Computed values

r2SCAN run on Zn2FeCr3O8 (space group R-3m), neutral missing oxygen atom (v_O), in the oxygen-rich limit finished: defect formation enthalpy ΔHf = 5.04 eV
r²SCAN+rVV10 shifted to the HSE06 gap run on K4Sn3Se8 (space group Ccce) finished: computed optical absorption onset relative to Eg = 0.12 eV, energy at which direct absorption first reaches 10 per micrometre = 3.00 eV, α_direct at λ = 589 nm = 0.00 per μm, ideal solar cell efficiency for a 0.5 μm thick absorber with direct absorption only = 11.4 %
HSE06 with spin–orbit coupling run on Al0.6875Ga0.3125As0.5Sb0.5/In0.5625Al0.4375As on InP(001) finished: conduction band discontinuity ΔEc (positive if higher in the second layer) = -0.610 eV, valence band discontinuity ΔEv (positive if higher in the first layer) = 0.341 eV, computed Eg(first layer) = 1.562 eV, computed Eg(second layer) = 1.293 eV
r²SCAN with spin–orbit coupling run on Cr2Pt6B (space group Fm-3m) finished: orbital moment per Cr atom (M ∥ a) = 0.094 μB, orbital moment per Pt atom (M ∥ a) = -0.048 μB, orbital moment per B atom (M ∥ a) = 0.004 μB
r2SCAN run on Ca6Pd2Si (space group P-62m) finished: cell volume per atom = 27.5 A^3/atom
DD-PBE0+SOC run on CaZnOSe (space group P63mc), lattice parameters set to CaZnOS values finished: computed Eg^dir = 3.669 eV
r2SCAN run on LaAgGa6 (space group P4/mmm) finished: unscreened plasma energy of the conduction electrons = 4.43 eV, minimum Drude plasma frequency over polarization directions = 3.43 eV, first (lowest) plasmon energy = 13.40 eV, −ε1/ε2 at 633 nm = 0.06, solar absorptivity of the opaque material = 34 %, fraction of daylight transmitted by a 10-nm-thick film = 18 %
r²SCAN+rVV10 run on K4ZnP2 (space group R-3m) finished: energy above the convex hull = 0.0 meV per atom, cohesive energy = 2.30 eV/atom, density = 2.01 g/cm^3
optB88-vdW run on lanthanum tetraboride (space group P4/mbm) finished: cell volume per atom = 11.2 A^3/atom [experiment: volume 11.21 Å³/atom (diffraction)]
r2SCAN run on Cu3Nb2O8 (space group P-1) finished: RMS atomic displacement (O, a axis, 298 K) = 0.081 Å, root mean square displacement (RMSD) of O along the crystallographic b axis at 298 K = 0.080 Å, rms vibrational amplitude of oxygen in the c direction at 298 K = 0.092 Å
r2SCAN run on KGaP4O12 (space group C2/m) finished: mean K Bader volume = 20.5 Å3, mean Ga Bader volume = 6.6 Å3, mean P Bader volume = 2.8 Å3, mean O Bader volume = 16.4 Å3
PBEsol+DMFT run on TiNbWRu3 (space group P4mm) finished: largest local d moment surviving at long times in the paramagnet = 0.160 μB, maximum equal-time d-shell moment = 1.735 μB, quasiparticle mass enhancement = 1.132
r²SCAN+rVV10 run on TcTe7S4O27Cl (space group P1) (remark: the magnetic order is undecided) finished: largest site-resolved magnetic moment = 2.22 μB, magnetic polarization J = 0.08 T, energetic preference for ferromagnetism over the lowest-lying alternative ordering = 0.0 meV per magnetic atom
r2SCAN run on Sc2AuAl2 (space group P4/mbm) finished: shear modulus G = 44.1 GPa, E-modulus = 115 GPa, ν = 0.30, density = 5.91 g/cm^3, bulk modulus = 95.3 GPa, elastic anisotropy index Aᵁ = 3.2
r²SCAN with HSE06 band edges run on K2Ca6Si4O15 (space group P2/c), missing calcium atom (v_Ca), reduced coordinates (0, 0.7, 0.25), position 2e (remark: further charges may be stable) finished: (−1/−2) thermodynamic transition level above the valence band edge = 1.89 eV, (−1/−2) thermodynamic transition level below the conduction band edge = 4.77 eV
r2SCAN run on LiCo5Al6 (space group Cmmm) finished: ε2^inter(3 eV) = 7.5, ε2^inter(5 eV) = 10
LDA run on LaLiZn2Al (space group Imm2), on the lattice of LaPdZn2Al finished: electronic density of states near the Fermi level (within about 0.2 eV) = 0.899 states/eV per atom
r2SCAN run on Ti2VGa2 (space group P4/mbm) finished: C11 = 245 GPa, C12 = 61.5 GPa, C13 = 88.1 GPa, C33 = 180 GPa, C44 = 122 GPa, C66 = 94.7 GPa
HSE06 run on In2GeS (space group R-3m) (remark: without LO-TO splitting) finished: highest Γ-point phonon frequency = 160 cm⁻¹
r²SCAN with HSE06 band edges run on Cd3BeS4 (space group P-43m), substitutional nickel impurity at the cadmium site (Ni_Cd) finished: (+1/0) thermodynamic transition level above the valence band edge = 0.48 eV, (+1/0) thermodynamic transition level below the conduction band edge = 2.28 eV, (0/−1) thermodynamic transition level above the valence band edge = 2.32 eV, (0/−1) thermodynamic transition level below the conduction band edge = 0.43 eV
r2SCAN run on orthorhombic copper(II) selenide(110) surface finished: surface energy σ = 0.35 J m-2
r2SCAN run on hafnia (space group C2/m) finished: heat of formation = -3.72 eV/atom [experiment: HfO2 (monoclinic, P21/c): formation enthalpy -1144.7 kJ/mol (298 K)]
HSE06 with spin–orbit coupling run on InGaTe3 (space group Cc) finished: intrinsic electrical conductivity in the most conductive direction divided by the relaxation time at 600 K = 9.7e-05 ×10¹⁸ per Ω m s, intrinsic electrical conductivity in the most conductive direction divided by the relaxation time at 900 K = 0.0085 ×10¹⁸ per Ω m s, σ2/τ (undoped, 600 K) = 4.1e-05 ×10¹⁸ per Ω m s, σ2/τ (undoped, 900 K) = 0.0039 ×10¹⁸ per Ω m s, undoped electrical conductivity over relaxation time along the third principal axis at 600 K = 2.8e-05 ×10¹⁸ per Ω m s, undoped electrical conductivity over relaxation time along the third principal axis at 900 K = 0.0027 ×10¹⁸ per Ω m s
r2SCAN run on Y2ScAgC (space group P4/mmm) finished: unscreened plasma energy of the conduction electrons = 2.77 eV, minimum Drude plasma frequency over polarization directions = 2.42 eV, first (lowest) plasmon energy = 12.52 eV, solar absorptivity of the opaque material = 54 %, fraction of daylight transmitted by a 10-nm-thick film = 35 %, width of the energy range where the principal components of Re ε differ in sign = 0.00 eV